{"formula": "ScCu4In", "sg": "No. 216", "case": "+2.4% uniaxial deformation along [001]", "xc": "WC", "computed bandgap [eV]": 0.00}
{"formula": "TiW3Re4", "sg": "No. 229", "xc": "r²SCAN", "ΔEf [eV per atom]": -0.18}
{"formula": "CsCdMnCl5", "sg": "No. 15", "xc": "r2SCAN+U+rVV10", "ΔEf [eV per atom]": -1.67}
{"formula": "Ba3Au4In4", "sg": "No. 217", "xc": "r²SCAN", "Ba 5p PDOS per atom integrated over occupied states": 6.0, "mean energy of the filled barium 5p states measured from the Fermi level [eV]": -14.20, "Au 5d PDOS per atom integrated over occupied states": 9.7, "mean energy of the filled gold 5d states measured from the Fermi level [eV]": -4.67, "In 5s PDOS per atom integrated over occupied states": 1.5, "mean energy of the filled indium 5s states measured from the Fermi level [eV]": -5.38}
{"formula": "RbV3O8(001)", "sg": "No. 11", "case": "outermost layer Rb, subsurface 2 O, from the bulk band edges", "xc": "r²SCAN", "valence band maximum below the vacuum level [eV]": 6.07}
{"formula": "hexagonal gallium nitride", "case": "Ti_Ga center", "xc": "DD-RSH-CAM", "remark": "further charges may be stable", "zero-phonon line for hole capture in charge state 0 [eV]": 3.09, "relaxation energy for hole capture in charge state 0 [eV]": 0.75, "average vibrational quantum for hole capture by a center of charge 0 [meV]": 83, "HR factor S, lower limit (h⁺ capture, charge state 0)": 9.1, "peak photon energy emitted if hole capture by the 0 charge state is radiative [eV]": 2.34}
{"formula": "tetragonal BaTiO3(110) on a tetragonal CuInSe2(110) substrate", "xc": "r2SCAN+rVV10", "work of separation (WoS) [J/m²]": 1.05, "minimum distance across the interface d_min [Å]": 2.25, "interfacial dipole [eV]": -1.30}
{"formula": "KBi2CuS4", "sg": "No. 36", "case": "F_S center, at (0, 0.43, 0.01), Wyckoff 4a", "xc": "r2SCAN with HSE06 band edges", "transition level ε(+1/-3) measured from the VBM [eV]": 1.31, "transition level ε(+1/-3) measured down from the CBM [eV]": 0.19}
{"formula": "Fm-3m Au(110) on Cmce FeSi2(110)", "xc": "r2SCAN+rVV10 with HSE06 band edges", "remark": "this method failed a lab check: a barrier's change between two metals on one substrate", "Ec − EF at the interface [eV]": 1.26, "EF − Ev at the interface [eV]": 0.37}
{"formula": "Ca4Y4Mn2Fe3Zr3O24(110)", "sg": "No. 9", "xc": "r²SCAN", "surface energy γ [J/m²]": 1.34}
{"formula": "ZrCrAs", "sg": "P-62m", "xc": "r²SCAN", "reflection dip wavelength λ_dip [nm]": 700, "reflectance at the dip [%]": 50}
{"formula": "In3AuBi4", "sg": "I-42m", "xc": "PET-OMAD-S (machine-learned potential)", "bulk modulus [GPa]": 39}
{"formula": "LiSr3IrO6(010)", "sg": "No. 15", "case": "outermost layer 2 Sr, subsurface 2 O, from the bulk band edges", "xc": "r²SCAN", "valence band maximum below the vacuum level [eV]": 2.48}
{"formula": "SrTeF6", "sg": "No. 12", "xc": "PBEsol+D3(BJ)", "remark": "doubtful: it includes the strain energy of another functional's geometry", "ΔEf [eV per atom]": -2.79}
{"formula": "La3Ir7Rh2", "sg": "R-3m", "xc": "MACE-MPA-0 (machine-learned potential)", "bulk modulus [GPa]": 180}
{"formula": "CsCoMn2O6", "sg": "No. 162", "case": "temperature: 300", "xc": "Boltzmann equation in PET-OMat, on a structure that the potential relaxed and DFT didn't", "remark": "without scattering by spins", "average phonon thermal conductivity at room temperature from Boltzmann transport with an ML potential [W/mK]": 27.40, "highest principal lattice thermal conductivity at room temperature from the Peierls–Boltzmann equation with a machine-learned force field [W/mK]": 40.66, "Boltzmann-transport lattice thermal conductivity κl along the poorest-conducting direction at room temperature from a machine-learned force field [W/mK]": 0.88, "max-to-min anisotropy ratio of the phonon thermal conductivity at room temperature from BTE calculations with a machine-learned force field": 46.04, "direction-averaged LTC in the isotopically pure limit at room temperature (MLP-based phonon BTE) [W/mK]": 27.44, "300 K lattice thermal conductivity (LTC) along a from the Peierls–Boltzmann equation using a machine-learned potential [W/mK]": 40.66}
{"formula": "CaMoO3(SeO3)", "sg": "No. 2", "xc": "r²SCAN", "elastic constant C11 [GPa]": 112, "elastic constant C12 [GPa]": 49.5, "elastic constant C13 [GPa]": 37.0, "elastic constant C22 [GPa]": 245, "elastic constant C23 [GPa]": 35.0, "elastic constant C33 [GPa]": 96.4}
{"formula": "Sr2GaSbO6", "sg": "No. 148", "xc": "HSE", "computed bandgap [eV]": 3.33, "lab value": "Sr2GaSbO6 (I4/m): band gap 3.52 eV (powder, 295 K, diffuse reflectance)"}
{"formula": "CaIrCl6", "sg": "C2/m", "xc": "HSE", "computed bandgap [eV]": 1.48}
{"formula": "Ra4AcIr3O12", "sg": "No. 12", "xc": "r²SCAN", "effective mass of electrons [m_e]": 2.70}
{"formula": "K2Pt", "sg": "No. 225", "xc": "r²SCAN", "⟨V_Bader⟩(K) [Å³]": 24.3, "⟨V_Bader⟩(Pt) [Å³]": 55.3}
{"formula": "Ba2HfO4", "sg": "No. 55", "case": "conduction electrons", "xc": "r2SCAN with spin–orbit coupling", "S at carrier concentration 1e+18 cm⁻³ and T = 600 K [uV/K]": -532, "S at carrier concentration 1e+19 cm⁻³ and T = 600 K [uV/K]": -335, "S at carrier concentration 1e+20 cm⁻³ and T = 600 K [uV/K]": -154, "S at carrier concentration 1e+21 cm⁻³ and T = 600 K [uV/K]": -50}
{"formula": "V4O5F7", "sg": "No. 1", "xc": "Boltzmann equation in the hybrid HSE06", "wave-like tunneling fraction of κL at room temperature from the Boltzmann transport equation with HSE06 [%]": 14.91, "mean phonon Γ/ω (HSE06, 300 K) [%]": 2.4}
{"formula": "ScHf3", "sg": "No. 194", "xc": "r²SCAN", "closest Hf–Hf contact distance [Å]": 3.13, "dNN(Sc–Hf) [Å]": 3.13}
{"formula": "RaCl2 (radium chloride)", "sg": "No. 225", "xc": "r2SCAN+rVV10", "pressure coefficient of the band gap dE_g/dP [meV/GPa]": 109, "computed change in band gap per unit volumetric strain [eV]": -3.50, "computed direct-gap volume deformation potential aV [eV]": -3.31, "bulk modulus [GPa]": 32.1}
{"formula": "KIr2As2", "sg": "No. 139", "xc": "r²SCAN", "interband imaginary permittivity ε″ at 0.5 eV": 0.45, "interband imaginary permittivity ε″ at 0.75 eV": 0.80, "interband imaginary permittivity ε″ at 1 eV": 2.1, "interband imaginary permittivity ε″ at 1.25 eV": 5.2, "interband imaginary permittivity ε″ at 1.5 eV": 8.0, "interband imaginary permittivity ε″ at 2 eV": 8.9}
{"formula": "SrMgP3O2N5", "sg": "No. 14", "case": "Li_Mg center", "xc": "r2SCAN with HSE06 band edges", "remark": "further charges may be stable", "number of singly occupied orbitals in the 0 charge state": 1, "number of singly occupied orbitals in the -1 charge state": 0.00}
{"formula": "TaNbFe4", "sg": "F-43m", "xc": "r²SCAN", "plasma frequency ωp [eV]": 4.14, "√⟨v_F²⟩ [×10⁵ m/s]": 2.92, "bulk resistivity × electron mean free path [×10⁻¹⁶ Ω m²]": 9.04, "transport spin polarisation [%]": 12}
{"formula": "TiVO3", "sg": "No. 161", "xc": "r2SCAN+U", "1D u_rms(Ti) at 298 K [Å]": 0.062, "1D u_rms(V) at 298 K [Å]": 0.061, "1D u_rms(O) at 298 K [Å]": 0.071}
{"formula": "Cr2MoF8", "sg": "No. 12", "xc": "r2SCAN+U", "dNN(Cr–F) [Å]": 1.91, "dNN(Mo–F) [Å]": 2.05}
{"formula": "Ga3AlP2As2", "sg": "R3m", "case": "+3% biaxial strain in the (11-20) plane, other dimensions held", "xc": "HSE", "computed bandgap [eV]": 1.49}
{"formula": "MnRuIr2", "sg": "No. 139", "xc": "r²SCAN", "N(EF) with SOC [per eV per atom]": 0.79, "E_coh (SOC) [eV per atom]": 5.74}